Calculated properties

| Crystal | Symmetry | Case | lab value | Theory | Remark | Result |
|---|---|---|---|---|---|---|
| triclinic TlTeH | #2 | - | - | rVV10 | doubtful: the result may have an error that comes from the set-up or the analysis | lowest zone-center optical phonon frequency (negative if imaginary) -65.82 cm^-1 |
| AgGa2Sn2 | P4/mbm | - | - | r²SCAN | - | EFG V<sub>zz</sub> (Sn) 7.95 ×10²¹ V/m²; asymmetry parameter of the electric field gradient at Sn 0.06 |
| cubic radium zirconium oxide (RaZrO<sub>3</sub>) | #221 | - | - | r²SCAN | - | CBM effective mass 0.58 m_e |
| orthorhombic magnesium cadmium zinc oxide (Mg<sub>14</sub>CdZnO<sub>16</sub>) | #47 | n-type carriers | - | r²SCAN+SOC | - | Seebeck coefficient at 300 K and a carrier concentration of 1e+18 cm⁻³ -362 μV/K; Seebeck coefficient at 300 K and a carrier concentration of 1e+19 cm⁻³ -176 μV/K; Seebeck coefficient at 300 K and a carrier concentration of 1e+20 cm⁻³ -51 μV/K |
| tetragonal intermetallic LaNi<sub>2</sub>Cu<sub>2</sub> | #139 | - | - | r²SCAN | - | absorption cross section per particle volume (C<sub>abs</sub>/V) for a small sphere immersed in water, 400 to 700 nm 13 μm²/μm³; absorption cross section per particle volume (C<sub>abs</sub>/V) for a small sphere immersed in water, 700 to 1350 nm 5.3 μm²/μm³ |
| PrRu2Al10 | Cmcm | - | - | r²SCAN | - | interband contribution to ε<sub>2</sub> at 0.5 eV 42; interband contribution to ε<sub>2</sub> at 0.75 eV 38; interband contribution to ε<sub>2</sub> at 1 eV 31; interband contribution to ε<sub>2</sub> at 1.25 eV 28; interband contribution to ε<sub>2</sub> at 1.5 eV 26; interband contribution to ε<sub>2</sub> at 2 eV 34 |
| monoclinic AmTiO<sub>3</sub>Cl | #12 | - | - | r²SCAN shifted to the HSE06 gap | - | direct optical absorption onset E<sub>onset</sub> at 1 μm⁻¹ 2.94 eV; calculated E<sub>onset</sub> − E<sub>g</sub> 0.05 eV; direct optical absorption onset E<sub>onset</sub> at 10 μm⁻¹ 3.15 eV; optical absorption coefficient for vertical transitions at a wavelength of 589 nm 0.00 per μm; limiting efficiency of a 0.5-micrometre-thick solar cell based on the direct absorption spectrum 5.2 % |
| MoSe2Cl12 | Fdd2 | - | - | r²SCAN+U+rVV10 | - | E_above_hull 0.0 meV/atom; crystal density 2.94 g/cm3 |
| rhombohedral strontium calcium yttrium telluride (Sr<sub>4</sub>CaY<sub>3</sub>Te<sub>8</sub>) | #166 | - | - | r²SCAN+rVV10 | - | average Bader volume of Sr 20.2 Å³; average Bader volume of Ca 14.6 Å³; average Bader volume of Y 17.6 Å³; average Bader volume of Te 46.9 Å³ |
| In3GaAl2P6 | P-4m2 | - | - | GW (G0W0@PBEsol) | - | calculated E<sub>gap</sub> 2.05 eV |
| orthorhombic intermetallic RhBi<sub>3</sub> | #62 | - | - | r²SCAN+rVV10 | - | C11 99.1 GPa; C12 32.3 GPa; C13 34.6 GPa; C22 80.9 GPa; C23 38.6 GPa; C33 59.9 GPa |
| orthorhombic intermetallic Mo<sub>2</sub>RhPt | #25 | - | - | r²SCAN | - | density of states at the Fermi level with spin-orbit coupling 0.54 per eV per atom |
| ZB indium arsenide | - | n-type carriers | - | HSE06+SOC | - | Seebeck coefficient at 900 K and a carrier concentration of 1e+18 cm⁻³ -162 μV/K; Seebeck coefficient at 900 K and a carrier concentration of 1e+19 cm⁻³ -94 μV/K |
| berndtite (tin disulfide) | #164 | Sn<sub>i</sub>, at the chemical potential limit most favorable to the defect | - | r²SCAN+rVV10 with HSE06 band edges | further charges may be stable | formation energy (E<sub>F</sub> = E<sub>g</sub>/2) 0.39 eV |
| orthorhombic intermetallic ScNiRuAl | #47 | - | - | r²SCAN | - | resistivity–mean free path product along the worst axis 32.9 ×10⁻¹⁶ Ω m² |
| orthorhombic Cu<sub>3</sub>AsS<sub>4</sub> | #31 | - | formation enthalpy -172.2 kJ/mol, or -0.2231 eV/atom (powder, 298 K, EMF) | r²SCAN+rVV10 | - | formation energy -0.29 eV atom⁻¹ |
| tetragonal strontium bismuth arsenide (Sr<sub>2</sub>BiAs<sub>2</sub>) | #127 | - | - | HSE | - | calculated E<sub>gap</sub> 0.00 eV |
| rhombohedral gallium fluoride | - | Sn<sub>Ga</sub> | - | HSE | - | E(+1/0) - E<sub>VBM</sub> 6.48 eV; E<sub>CBM</sub> - E(+1/0) 1.27 eV; E(0/-1) - E<sub>VBM</sub> 6.55 eV; E<sub>CBM</sub> - E(0/-1) 1.20 eV |
| film of Nb(110) [Im-3m] on SrZrO<sub>3</sub>(010) [Pnma], lattice match 2 | - | - | - | r²SCAN+rVV10 | this method failed a lab check: work of separation | interfacial work of separation 1.73 J/m² |
| tetragonal intermetallic Li<sub>4</sub>BaPd<sub>2</sub> | #136 | - | - | r²SCAN | - | crystal density 4.45 g/cm3; energy relative to competing phases 8 meV/atom; cohesive energy 2.68 eV atom⁻¹; DOS at the Fermi level 0.34 per eV per atom |
| orthorhombic potassium lithium aluminum phosphide (K<sub>2</sub>LiAlP<sub>2</sub>) | #72 | Al<sub>Li</sub> | - | r²SCAN with HSE06 band edges | - | emission FWHM at 300 K for hole capture in charge state +1 0.29 eV |
| In4AsP2Te | Cmmm | - | - | r²SCAN | - | density of states N(E) averaged over approximately E<sub>F</sub> ± 0.2 eV 0.306 states/eV per atom |
| hexagonal thallium magnesium bromide (Tl<sub>5</sub>Mg<sub>3</sub>Br<sub>12</sub>) | #189 | - | - | r²SCAN+rVV10 | - | wavelength of the reflectance dip 740 nm; dip reflectance 7 % |
| monoclinic AlIn<sub>3</sub>P<sub>3</sub>Sb | #6 | [100] axis strained uniaxially by +1.2% | - | HSE | - | average volume per atom 26.4 Å³ per atom |